DFT results

WC run on Au2 Nb1 (P6/mmm), (10-10)-oriented surface, 8.0 Å thin film finished: density of states N(E) averaged over approximately E_F ± 0.2 eV = 0.930 states/eV per atom
AM05 run on Sn1 Ta1 Ti2 (Cmcm) finished: density of states N(E) averaged over approximately E_F ± 0.2 eV = 0.856 states/eV per atom
r²SCAN run on Ba2Cu3P (Pmm2), on the lattice of Ba2Pd3P finished: density of states N(E) averaged over approximately E_F ± 0.2 eV = 0.421 states/eV per atom, intraband plasma frequency ω_p (isotropic average) = 3.245 eV, directionally averaged resistivity–mean free path product = 23.71 10⁻¹⁶ Ω m²
AM05 run on Cu1 In1 Pt1 Ti1 (F-43m) finished: density of states N(E) averaged over approximately E_F ± 0.2 eV = 0.421 states/eV per atom, avg. Fermi velocity v_F = 2.908 10⁵ m/s
r2SCAN-L run on Ag1 Au1 Cu1 In1 (I-4m2) finished: density of states N(E) averaged over approximately E_F ± 0.2 eV = 0.313 states/eV per atom, avg. Fermi velocity v_F = 11.38 10⁵ m/s
PBEsol run on NiCu6Al (P4/mmm) finished: density of states N(E) averaged over approximately E_F ± 0.2 eV = 0.418 states/eV per atom, G_H = 63.17 GPa, modulus of elasticity (Hill average) = 168.3 GPa, second-order elastic constant C11 = 210.9 GPa, second-order elastic constant C12 = 145.4 GPa, second-order elastic constant C13 = 146.3 GPa
LDA run on ordered In0.75Ga0.25Te0.75Se0.25 (Cm), uniaxial strain ε = +1.5% along [010] finished: density of states N(E) averaged over approximately E_F ± 0.2 eV = 0.416 states/eV per atom
PBEsol run on ordered In0.25Ga0.75As0.25Sb0.75 (R3m) finished: density of states N(E) averaged over approximately E_F ± 0.2 eV = 0.062 states/eV per atom, G_H = 27.07 GPa, modulus of elasticity (Hill average) = 69.06 GPa, second-order elastic constant C11 = 88.91 GPa, second-order elastic constant C12 = 33.98 GPa, second-order elastic constant C13 = 27.90 GPa
PBEsol run on Co1 La1 Sr1 (Cmcm) finished: density of states N(E) averaged over approximately E_F ± 0.2 eV = 0.976 states/eV per atom
PBEsol run on Al1 O3 Ti1 (R-3), +1% biaxial strain parallel to (0001) finished: density of states N(E) averaged over approximately E_F ± 0.2 eV = 0.401 states/eV per atom, electron spin polarization in an energy window around E_F = 98.56 %, largest on-site spin moment = 0.830 μB, energy difference ΔE with respect to the unstrained lattice = 2.360 meV atom⁻¹, avg. in-plane stress (+ = tension) = 4.179 GPa
r2SCAN+SOC run on Pt1 Ti1 Zr2 (Ama2), keeping the TiNb2Pt lattice finished: density of states N(E) averaged over approximately E_F ± 0.2 eV = 0.960 states/eV per atom
LDA run on Co1 Pt3 (C2/m), +1.2% biaxial strain parallel to (001) finished: density of states N(E) averaged over approximately E_F ± 0.2 eV = 1.302 states/eV per atom, avg. Fermi velocity v_F = 3.114 10⁵ m/s, electron spin polarization in an energy window around E_F = -29.08 %, largest on-site spin moment = 1.956 μB [lab value: unstrained Co1 Pt3 (Cu3Au type, Pm-3m): ordered moment = 1.64 μB (for Co, atomically ordered)]
HSE06 run on Ag7 Pd2 (P-31m), (10-10)-oriented surface, 17.0 Å thin film finished: density of states N(E) averaged over approximately E_F ± 0.2 eV = 0.230 states/eV per atom
PBEsol run on D022 TaPd3 (I4/mmm), +3.6% uniaxial strain along [100], other dimensions held finished: density of states N(E) averaged over approximately E_F ± 0.2 eV = 0.378 states/eV per atom, avg. Fermi velocity v_F = 5.113 10⁵ m/s, energy difference ΔE with respect to the unstrained lattice = 18.44 meV atom⁻¹, uniaxial stress σ (positive in tension) = 10.51 GPa
LAK run on Cu3Au-type Mn3Ge, uniaxial strain ε = -1.2% along [001] finished: density of states N(E) averaged over approximately E_F ± 0.2 eV = 0.985 states/eV per atom, avg. Fermi velocity v_F = 3.680 10⁵ m/s, electron spin polarization in an energy window around E_F = -62.85 %, largest on-site spin moment = 3.917 μB [lab value: unstrained Mn3Ge (Pm-3m): ordered moment = 0.87 μB (powder, for Mn, saturation magnetisation per Mn)]
LDA run on CoRu2Au (P4/mmm) finished: density of states N(E) averaged over approximately E_F ± 0.2 eV = 1.384 states/eV per atom, avg. Fermi velocity v_F = 2.988 10⁵ m/s, electron spin polarization in an energy window around E_F = -17.32 %, largest on-site spin moment = 0.701 μB
LDA run on palladium, +0.75% biaxial strain parallel to (111) finished: density of states N(E) averaged over approximately E_F ± 0.2 eV = 2.275 states/eV per atom, avg. Fermi velocity v_F = 2.888 10⁵ m/s, intraband plasma frequency ω_p (isotropic average) = 7.266 eV, unscreened plasma energy in the basal plane = 7.168 eV, unscreened plasma frequency along c = 7.460 eV, directionally averaged resistivity–mean free path product = 4.069 10⁻¹⁶ Ω m² [lab value: unstrained Pd (Fm-3m): plasma energy = 6.5 eV (crystalline, Drude range up to 0.16 eV, damping 0.16 eV, optical), plasma energy = 5.67 eV (from infrared Drude fit, optical), plasma energy = 5.5 eV]
rMS-RPBEl run on Co2 Hf1 P2 (P-3m1) finished: density of states N(E) averaged over approximately E_F ± 0.2 eV = 0.785 states/eV per atom
r²SCAN run on TaMoSi3C5 (P3m1) (remark: doubtful: the average over energy may be far from the value at the Fermi level itself, and can even change the other way) finished: density of states N(E) averaged over approximately E_F ± 0.2 eV = 0.298 states/eV per atom
vdW-DF-cx run on Au1 Cd1 Y4 Zn2 (Pmm2), +1.5% biaxial strain parallel to (100) finished: density of states N(E) averaged over approximately E_F ± 0.2 eV = 0.906 states/eV per atom
HSEsol run on InGa3NAs3 (Pm), +3% biaxial strain in the (010) plane, other dimensions held finished: density of states N(E) averaged over approximately E_F ± 0.2 eV = 0.024 states/eV per atom, energy difference ΔE with respect to the unstrained lattice = 23.64 meV atom⁻¹, avg. in-plane stress (+ = tension) = 5.855 GPa
r²SCAN run on V3 W5 (Cmmm) (remark: doubtful) finished: density of states N(E) averaged over approximately E_F ± 0.2 eV = 0.608 states/eV per atom
LDA run on N2 Sc1 Ti2 (Immm), (010)-oriented surface, 4.1 Å thin film finished: density of states N(E) averaged over approximately E_F ± 0.2 eV = 0.726 states/eV per atom
r²SCAN run on SrGa2 (P6/mmm), on the lattice of LaGa2 finished: density of states N(E) averaged over approximately E_F ± 0.2 eV = 0.468 states/eV per atom, avg. Fermi velocity v_F = 4.994 10⁵ m/s, intraband plasma frequency ω_p (isotropic average) = 3.874 eV, unscreened plasma energy in the basal plane = 4.175 eV, unscreened plasma frequency along c = 3.187 eV, directionally averaged resistivity–mean free path product = 19.52 10⁻¹⁶ Ω m²